With r2SCAN+D4, we obtain for (SBr2)(POBr2Cl) (space group P21/m) a net magnetic moment of 0.00 μB/atom. Calculations on ordered Ba0.5Sr0.5HfO3 (space group No. 121) with SCAN yield a calculated band gap of 4.31 eV. Calculations on CrB-type ThPt with GGA-PBE yield a volume of 24.8 Å³/atom. Calculations on NaMgCl3 (space group No. 148) with r²SCAN yield a density of 2.24 g/cm³, an energy above competing phases of 5 meV/atom and a cohesive energy of 3.47 eV/atom. With r²SCAN, we obtain for LaTiTaO6 (space group No. 149) (remark: without LO-TO splitting) a highest zone-center phonon frequency of 757 cm-1. Experiment gives Ca3WO6 (P21/c) a volume of 12.91 Å³/atom (diffraction). Calculations on tricalcium tungstate (space group No. 14) with HSE yield a volume of 12.9 Å³/atom. Calculations on beryllium phosphide (space group No. 164) with r²SCAN yield a calculated band gap of 0.00 eV. Calculations on MoNi3B4 (space group P63/m) with GGA-PBE yield a net magnetic moment of 0.00 μB/atom. Calculations on SmB3O6 (space group C2) with r²SCAN (remark: 4f levels left out) yield a calculated least direct gap of 5.99 eV. When BaTiS3 (hexagonal room-temperature phase, P63cm) is measured, the band gap is 0.3 eV (300 K, scanning tunnelling spectroscopy). With HSE06 with spin-orbit coupling, we obtain for barium titanium sulfide (space group No. 194) a calculated band gap of 0.37 eV. With r²SCAN, we obtain for RbV2O4 (space group No. 139) a volume of 15.8 Å³/atom. Calculations on K2NiP2 (space group No. 63) with r2SCAN+rVV10 yield a static dielectric constant of 11.2.